Computed values

the bands' velocities (r2SCAN, with PBEsol's spin-orbit correction) gives TaZrN in P4/nmm a ħω_p (r²SCAN) of 5.08 eV.

DFT-r2SCAN predicts that a Co_Fe center (site 2 of 2) in SnTlFe2O6 in R3 (1-in-8 replacement) (remark: doubtful: the cells may differ in a second way, such as a distortion that only some of them made, so their differences needn't come from the stated change) has a substitution energy E_sub of 0.5 eV.

DFT-r2SCAN predicts that AlZn2MgCa in I-4m2 has an ε_2 at 0.5 eV excluding the intraband (Drude) term of 31, an ε_2 at 0.75 eV excluding the intraband (Drude) term of 25, an ε_2 at 1 eV excluding the intraband (Drude) term of 19, an ε_2 at 1.25 eV excluding the intraband (Drude) term of 16, an ε_2 at 1.5 eV excluding the intraband (Drude) term of 20 and an ε_2 at 2 eV excluding the intraband (Drude) term of 21.

r2SCAN+U+rVV10 predicts that Mn2BrF3 in P-3m1 has an electric field gradient (EFG) V_zz at bromine nuclei of 6.52 ×10²¹ V/m², a (V_xx − V_yy)/V_zz at the Br site of 0.00, a magnitude of e²qQ/h at the Br site of 48.7 MHz, a highest nuclear quadrupole resonance frequency of bromine of 24.3 MHz, an electric field gradient (EFG) V_zz at fluorine nuclei of -4.32 ×10²¹ V/m² and a (V_xx − V_yy)/V_zz at the F site of 0.37.

DFT-PBEsol predicts that ZrGa2-type Al2Ti (under 4.5 GPa) has an atomic volume of 15 Å3/atom. When Al2Ti (Cmmm) at ambient pressure is measured, the volume is 16.09 Å³/atom (diffraction).

r2SCAN+rVV10 predicts that copper(I) bromide (110) on an InGaAs2(112) [zincblende (110)] substrate (remark: not checked against measurements) has a valence band discontinuity ΔE_v (positive if higher in CuBr) of 0.21 eV and a conduction band discontinuity ΔE_c (positive if higher in CuBr) of 0.85 eV.

r2SCAN+rVV10 predicts that C13H17NO2S in P-1 has a distance between the nearest carbon and hydrogen atoms of 1.08 Å, a distance between the nearest carbon and oxygen atoms of 1.23 Å, a distance between the nearest carbon and nitrogen atoms of 1.29 Å, a NN C–C separation of 1.39 Å and a distance between the nearest carbon and sulfur atoms of 1.74 Å.

DFT-r2SCAN gives Ba2Zn4Ga3Ge in P-4m2 an electric field gradient (EFG) V_zz at barium nuclei of 3.32 ×10²¹ V/m², a (V_xx − V_yy)/V_zz at the Ba site of 0.80, a magnitude of e²qQ/h at the Ba site of 18.9 MHz, a highest nuclear quadrupole resonance frequency of barium of 10.4 MHz, an electric field gradient (EFG) V_zz at germanium nuclei of -9.60 ×10²¹ V/m² and a (V_xx − V_yy)/V_zz at the Ge site of 0.00.

r2SCAN+rVV10+SOC gives TaHfTeSSe2 in Pm ((001)-plane biaxial strain: +2.4%, cell clamped out of plane) a density of states N(E) averaged over approximately E_F ± 0.4 eV of 0.475 states/eV per atom.

r2SCAN+rVV10 gives Ba3ThS7 in Imm2 an energy above the convex hull of 0.0 meV/atom, an atomization energy per atom of 5.19 eV per atom, a D_calc of 4.65 g/cm³ and a ΔE_f with SOC of -2.043 eV per atom.

r2SCAN+rVV10 predicts that C6H24F6N2O2Sn in C2/m has an effective mass of holes at an angle of 13° to [10−1] of 18 m_e and an effective mass of holes at an angle of 25° to [101] of 26 m_e.

r2SCAN+rVV10 gives C16H10CoN12 in C2/m a C46 of 1.1 GPa.

DFT-r2SCAN gives Nb4Ti2C3P3 in C2/c a Fermi-level density of states of 0.25 per eV per atom.

DFT-HSE06 gives AlC3NH8Cl2 in P-1 a theoretical band gap of 7.0 eV.

DFT-HSE06 gives InAgFr2I6 in Fm-3m a theoretical band gap of 0.1 eV.

DFT-PBEsol predicts that Co6PdPt5 in Immm (biaxially strained by +0.8% in the (001) plane) has a distance from palladium to the furthest atom in its first coordination sphere of 2.645 Å and a lattice strain perpendicular to the (001) planes of -0.857 %.

DFT-r2SCAN gives a (10-14)-oriented surface of PbGeTe2 in R3m a γ_surf of 0.2 J m⁻².

r2SCAN+SOC predicts that Li3AgN4O12 in R32 has a valence-band spin splitting Δ_v of 110 meV and a conduction-band spin splitting Δ_c of 0.00 meV.

DFT-r2SCAN predicts that SnSc4SiN in Cmcm has an occupation n_3d per Sc atom of 1.7, a DOS-weighted average of E − E_F over occupied Sc 3d states of -2.57 eV, an occupation n_5s per Sn atom of 1.4, a DOS-weighted average of E − E_F over occupied Sn 5s states of -8.01 eV, an occupation n_5p per Sn atom of 3.4 and a DOS-weighted average of E − E_F over occupied Sn 5p states of -2.45 eV.

DFT-HSE06 predicts that potassium hexafluoroaurate (KAuF6) in R-3m has a theoretical band gap of 4.3 eV.

r2SCAN+rVV10 gives C10H20O2 in P21 a bulk/shear modulus ratio of 2.04, a longitudinal elastic wave velocity (v_l) of 4.04 km s⁻¹, a shear wave velocity of 2.20 km s⁻¹, a mean acoustic wave velocity of 2.45 km s⁻¹, a θ_D of 371 K and a minimum phonon thermal conductivity of 1.2 W m-1 K-1.

DFT-HSE06 gives NaV3P3O12 in Ima2 a theoretical band gap of 0.2 eV.

r2SCAN shifted to the HSE06 gap predicts that CaBO3H in P21 has a zero-frequency electronic refractive index of 1.61, an ε_∞ of 2.59, an index of refraction at 589 nm of 1.62, a long-wavelength Δn of 0.093, a Δn at 589 nm of 0.096 and an Abbe number of 70. Experimentally, CaBO3H (phase not stated) has a refractive index of 1.643 (at 589 nm, middle principal value).

r2SCAN+rVV10 predicts that Bi4BaO6Cl2 in I4/mmm has a N(E_F) including spin-orbit coupling of 0.10 per eV per atom.

r2SCAN+rVV10 gives In2Zn2S5 in P63mc a distance between the nearest zinc and sulfur atoms of 2.23 Å and a distance between the nearest indium and sulfur atoms of 2.45 Å.

r2SCAN+SOC gives positive charge carriers (holes) in ZnBa2As2 in Ibam (remark: The undoped crystal's own electrons and holes change the coefficient by 10 μV/K or more up to 10¹⁹ per cm³ at 900 K, and the second set's often at heavier doping and lower temperature too. Those values hang on the gap, and on giving electrons and holes the same relaxation time. r2SCAN usually makes a gap too narrow. HSE06 gives these bands a gap of 1.11 eV) a Seebeck coefficient (1e+18 cm⁻³ doping, 600 K) of 700 uV/K, a Seebeck coefficient (1e+19 cm⁻³ doping, 600 K) of 503 uV/K, a Seebeck coefficient (1e+20 cm⁻³ doping, 600 K) of 306 uV/K and a Seebeck coefficient (1e+21 cm⁻³ doping, 600 K) of 113 uV/K.

r2SCAN+rVV10 predicts that KNaPaTe3 in P21/m has a m*_DOS (electrons) of 12 m_e, a conduction band effective density of states N_c at room temperature of 1e+21 per cm³, a separation between the lowest conduction band and the next one of the same spin of 0.04 eV, a valence band DOS mass of 22 m_e, a VB effective density of states at room temperature of 2.6e+21 per cm³ and a spacing between the uppermost valence band and the next one of like spin of 0.02 eV.

r2SCAN+rVV10 predicts that SnY6Ge2Te3 in C2/m has a Fermi-level density of states of 0.13 per eV per atom.

r2SCAN+SOC gives a Se_As center (site 3 of 4) in Al2InAs2Sb in P3m1 (1-in-12 replacement) (remark: doubtful: it includes the strain energy of another functional's geometry) a substitution energy E_sub of 0.5 eV.

DFT-PBEsol gives the (11-20) surface of SrRuFeO6 in P312 (7.6 Å film) (remark: doubtful) a maximum site-projected spin moment of 2.517 Bohr magnetons.

DFT-r2SCAN predicts that Fe5Co6Zn in Immm has an atomic volume of 11 Å3/atom.

DFT-r2SCAN predicts that PdNi2Sc6 in Immm has a D_calc of 4.73 g/cm³, an energy above the convex hull of competing phases of 21 meV/atom, an atomization energy per atom of 4.60 eV per atom and a density of states at the Fermi energy of 0.88 per eV per atom.